Simulation summary

Compound & Symmetry & System & Theory & Remark & Result & experimental value \\
\hline
orthorhombic ScIn3O6 & Pmn2_1 & - & r2SCAN+D3(BJ)-ATM & - & average electronic part of the relative permittivity 5.037; long-wavelength index of refraction (isotropic average) 2.244 & - \\
hexagonal Fe3GaSn2 & P6/mmm & - & r2SCAN & - & volume 17.1 Å3/atom & - \\
monoclinic KLiZn3O4 & Cm & +0.5% biaxial strain in the (001) plane & PBEsol & - & volume 12.3 Å3/atom & - \\
ZnGeN2 & P21/c & - & r2SCAN & - & wavenumber of the highest-lying longitudinal polar phonon 817 cm⁻¹ & - \\
RhAs2 & P21/c & - & r2SCAN + spin-orbit coupling & The undoped crystal's own electrons and holes change the coefficient by 10 μV/K or more up to 10¹⁹ per cm³ at 600 K and up to 10²⁰ at 900 K, and the second set's often at heavier doping and lower temperature too. Those values hang on the gap, and on giving electrons and holes the same relaxation time. r2SCAN usually makes a gap too narrow. HSE06 gives these bands a gap of 0.68 eV & intrinsic carrier concentration ni at T = 300 K 8.1e+15 cm^-3; intrinsic carrier concentration ni at T = 600 K 2e+18 cm^-3; intrinsic carrier concentration ni at T = 900 K 1.9e+19 cm^-3 & - \\
BeZnSiGeAs4 & P1 & - & PBEsol & - & ΔHf -0.15 eV atom⁻¹ & - \\
β-Si3N4 & - & hafnium at the silicon position adjacent to oxygen at the nitrogen position & HSE06 & the host may rearrange around O_N(0) & binding energy for neutral pair from neutral constituents (positive = bound) 0.84 eV & - \\
rhombohedral ordered Sc0.5In0.5N & R-3m & - & vdW-DF-cx & - & reciprocal of the direction-averaged inverse hole effective mass 0.411 m₀ & - \\
RbZr2(PO4)3 & R-3c & - & r2SCAN & without LO-TO splitting & top zone-centre optical mode 1220 cm⁻¹ & - \\
(001) monoclinic InTa3O9 surface & P2_1/m & - & r2SCAN+rVV10 & - & E_surf 1.40 J m-2 & - \\
orthorhombic BiSbOTe2 & Cmc2_1 & - & PBEsol & - & volume 26.6 Å3/atom & - \\
BiOBr(001)/Ta2O5(110) heterojunction & - & - & r2SCAN+rVV10 with HSE06 band edges & - & valence band offset Ev(BiOBr) − Ev(Ta2O5) -0.998 eV; conduction band offset Ec(BiOBr) − Ec(Ta2O5) -2.89 eV & - \\
LiSr2NTe & P4/mmm & - & PBEsol+D3 & - & ΔHf -1.29 eV atom⁻¹ & - \\
NiIr2O5 & C2/c & - & r2SCAN+U & - & volume 10.7 Å3/atom & - \\
monoclinic ordered PbSe0.5Te0.5 & Pm & bismuth at the tellurium position (site 3 of 3), 1 in 6 & r2SCAN & - & calculated widest gap in the density of states around EF 0.471 eV; calculated E_LUMO − E_HOMO 0.000 eV & undoped PbSe0.5Te0.5 (alloy, Fm-3m): band gap 0.3 eV (300 K, optical gap) \\
tetragonal Ni8In2Bi & P4/mmm & - & r2SCAN & - & free-carrier plasma frequency 2.85 eV; root-mean-square Fermi velocity 2.62 ×10⁵ m/s; product of electrical resistivity ρ and carrier mean free path λ 19.8 ×10⁻¹⁶ Ω m²; lowest plasma frequency ωp 2.55 eV; ωp,max 2.99 eV; resistivity scaling figure of merit ρλ for the best axis 16.4 ×10⁻¹⁶ Ω m² & - \\
tetragonal SrAgGa6 & P4/mmm & - & PET-OMAD-S (machine-learned potential) & - & ΔHf -0.28 eV atom⁻¹ & - \\
rhombohedral Na4BaSb2 & R-3m & - & r2SCAN+rVV10 & - & electron band mass 0.38 m₀ & - \\
TbMoO4Cl & C2/m & - & r2SCAN & - & elastic tensor component C11 150 GPa; elastic tensor component C12 42.6 GPa; elastic tensor component C13 67.8 GPa; elastic tensor component C22 164 GPa; elastic tensor component C23 29.4 GPa; elastic tensor component C33 129 GPa & - \\
orthorhombic GaSc2B2P4N & Imm2 & on the lattice of GaAl2B2P4N & PBEsol & - & electronic density of states near the Fermi level (within about 0.2 eV) 0.230 states/eV per atom & - \\
triclinic Zr15OsO32 & P1 & - & r2SCAN & - & ΔHf -3.54 eV atom⁻¹ & - \\
cubic LiZnPtSn & F-43m & - & r2SCAN & - & ΔHf -0.52 eV atom⁻¹ & - \\
monoclinic C12H16CaCl2N4O4 & C2/c & - & r2SCAN+rVV10 & - & Vzz(Ca) -2.43 ×10²¹ V/m²; quadrupole asymmetry parameter for calcium 0.04; Ca quadrupolar coupling constant CQ (absolute value) 2.40 MHz; position of the highest-frequency peak in the calcium NQR spectrum 0.514 MHz; Vzz(Cl) -2.17 ×10²¹ V/m²; quadrupole asymmetry parameter for chlorine 0.65 & - \\
cubic LiRu3C & Pm-3m & on the lattice of LiFe3C & PBEsol & - & calculated band gap 0.00 eV & - \\